Computed values

According to r²SCAN, Ba₃Au₄In₄ (Immm) has a bulk elastic modulus of 50 GPa.

At the r²SCAN level, Y₆Co₂Ge (Immm) shows a bulk elastic modulus of 57 GPa.

According to r2SCAN+U, Sr₃CuFe₂O₈ (Pmm2) has a bulk elastic modulus of 137 GPa.

According to r²SCAN, Sc₄IrZnGa₂ (R3̄m) has a bulk elastic modulus of 101 GPa.

At the MACE-MPA-0 (machine-learned potential) level, MgSc₂O (R3̄m) shows a bulk elastic modulus of 80 GPa.

At the r²SCAN level, BiPdSnO₆ (P3̄1c) shows a bulk elastic modulus of 149 GPa.

At the PBEsol level, Rb₃K₂LiAs₂ (R3̄m) shows a bulk elastic modulus of 15 GPa.

According to r²SCAN, Zr₃IrPtAuZn₃ (P6̄) has a bulk elastic modulus of 153 GPa.

According to PBEsol, MoNi₃ (Pm3̄n) has a bulk elastic modulus of 253 GPa.

At the r²SCAN level, ZrPtCuSi2 (I-4m2) shows a bulk elastic modulus of 178 GPa.

At the r²SCAN level, LaTmS₃ (P2₁/m) shows a bulk elastic modulus of 80 GPa.

According to r²SCAN, La5Ti2O12 (C2/m) has a bulk elastic modulus of 136 GPa.

At the r2SCAN+rVV10 level, NiNF (P3̄m1) shows a bulk elastic modulus of 73 GPa.

According to r²SCAN, Nd3TaO7 (Cmcm) has a bulk elastic modulus of 162 GPa.

At the r2SCAN+rVV10 level, C₆H₅O₃PSn (Cc) shows a bulk elastic modulus of 14 GPa.

At the Stillinger-Weber (force field) level, Cd₃Zn₅S₆Te₂ (P3m1) shows a bulk elastic modulus of 86 GPa.

According to r²SCAN, BaPd₈P₄ (I4/m) has a bulk elastic modulus of 133 GPa.

At the r2SCAN+rVV10 level, Ba₆Bi₂AsP (P2₁/c) shows a bulk elastic modulus of 28 GPa.

At the r²SCAN level, SmZr₂N₃ (P6₃mc) shows a bulk elastic modulus of 222 GPa.

According to r²SCAN, Al₄B₃As₇ (Imm2) has a bulk elastic modulus of 94 GPa.

According to r²SCAN, Ca₃PtIn₃Sn₂ (P6̄2m) has a bulk elastic modulus of 58 GPa.

At the HSE06 level, TaAu₅ (Cmmm) shows a bulk elastic modulus of 165 GPa.

According to r²SCAN, grossite (CaAl₄O₇) has a bulk elastic modulus of 124 GPa. As measured, it has a bulk modulus of 123 GPa (single crystal, high-pressure synchrotron single-crystal X-ray diffraction).

At the r²SCAN level, TaRu₂Pt (P4/mmm) shows a bulk elastic modulus of 303 GPa.